- Hf3Ni2Si4 (space group C2/m): r2SCAN meta-GGA V/N 15 A^3/atom
- Cu2GeS2Te (space group Imm2), +1% axial strain in the [010] direction: SevenNet-l3i5 (machine-learned potential) V/N 22 A^3/atom
- Fe2V3W (space group Cmmm): r2SCAN meta-GGA V/N 13 A^3/atom
- hafnium monosulfide (HfS) (space group I41md): optB86b-vdW V/N 17 A^3/atom
- NiO6SrTe (space group P312): r2SCAN+rVV10 V/N 13 A^3/atom
- AsCaMg2P (space group P3m1): r2SCAN meta-GGA V/N 22 A^3/atom
- Cd3H12Ir2 (space group P1): r2SCAN meta-GGA V/N 10 A^3/atom
- Fe2CoGa (space group F-43m): r2SCAN meta-GGA V/N 12 A^3/atom; vs experiment: Fe2CoGa (Fm-3m): volume = 11.99 Å³/atom (diffraction)
- CsCl-type magnesium oxide: r2SCAN meta-GGA V/N 9 A^3/atom; vs experiment: MgO (Fm-3m): volume = 9.33 Å³/atom (diffraction)
- Pb3Sn (space group R3m): DFT-LDA V/N 39 A^3/atom
- Na6OSI2 (space group Fm-3m): r2SCAN meta-GGA V/N 24 A^3/atom
- CuNi4Sc (space group F-43m): r2SCAN meta-GGA V/N 12 A^3/atom
- alpha-cristobalite SiO2 (space group P41212): DFT-LDA V/N 14 A^3/atom; vs experiment: volume = 14.36 Å³/atom (301 K, diffraction)
- In2Ir2MgNiZr3 (space group Amm2): r2SCAN meta-GGA V/N 18 A^3/atom
- Hg4Se2STe (space group Pm): PET-OMat-S (machine-learned potential) V/N 31 A^3/atom
- Au2InSr (space group P63/mmc): r2SCAN meta-GGA V/N 25 A^3/atom